{"compound": "Al₂Ni₂RhIrTi₂", "space_group": "P-4m2", "system": "neutral antisite Ti on the Al sublattice (Ti_{Al}), 32-atom cell", "method": "v2-sregTM", "density of states within about 0.4 eV of the Fermi level [states/eV per atom]": 0.800}
{"compound": "AgInTe₂ (silver indium telluride)", "space_group": "P-4m2", "expt.": "AgInTe2 (I-42d): band gap = 0.96 eV", "method": "GW (G0W0@r2SCAN)", "theoretical band gap [eV]": 0.49}
{"compound": "Cs₂RbTiCl₆ (cesium rubidium titanium chloride)", "space_group": "C2/m", "method": "r2SCAN+U+rVV10", "site moments (Ti) [μB]": 0.83}
{"compound": "Nb₂CoPt intermetallic", "space_group": "P4/mmm", "method": "DFT-r2SCAN", "formation energy [eV/atom]": -0.36}
{"compound": "BaCu₄As₂ (barium copper arsenide)", "space_group": "Cmmm", "system": "+1.2% biaxial strain in the (100) plane", "method": "HSE12s+SOC", "theoretical band gap [eV]": 0.00}
{"compound": "SrGe3", "space_group": "I4/mmm", "method": "DFT-r2SCAN", "bulk modulus [GPa]": 50}
{"compound": "Al₂Ag₂TeSe₃", "space_group": "C2", "system": "at 300 K", "method": "r2SCAN+rVV10", "cubic forces at classical thermal displacements percent of harmonic": 21, "four phonon percent of heat carrying phonons scattering": 28, "tunnelling percent of conductivity": 17}
{"compound": "CdBaOSe", "space_group": "P6₃mc", "system": "+1.5% biaxial strain in the (0001) plane, other dimensions held", "method": "DFT (LDA)", "lowest optical phonon at the zone centre (negative if imaginary) [cm⁻¹]": 41.20, "mean electronic relative permittivity": 5.795, "long-wavelength refractive index (mean over directions)": 2.407, "birefringence (extraordinary less ordinary index)": -0.303}
{"compound": "In3GaO6", "space_group": "R-3", "system": "Ga on In's site, in the growth that favours it most", "method": "r2SCAN with HSE06 band edges", "formation energy with Fermi level at valence band top (charge +2) [eV]": -0.68}
{"compound": "AsPO₄", "space_group": "Pnma", "method": "r2SCAN+rVV10", "percent change of axes for 1 percent of volume (a)": 0.47, "percent change of axes for 1 percent of volume (b)": -0.04, "percent change of axes for 1 percent of volume (c)": 0.56}
{"compound": "zinc-blende AlAs", "space_group": "F-43m", "system": "O on As's site", "method": "DFT-HSE06", "net spin moment (charge +1) [μB]": 0, "net spin moment (charge 0) [μB]": 1, "net spin moment (charge -1) [μB]": 0}
{"compound": "Ti₂Zn₃Ga intermetallic", "space_group": "Pmm2", "method": "DFT-r2SCAN", "resistivity times mean free path along worst axis [×10⁻¹⁶ Ω m²]": 27.7}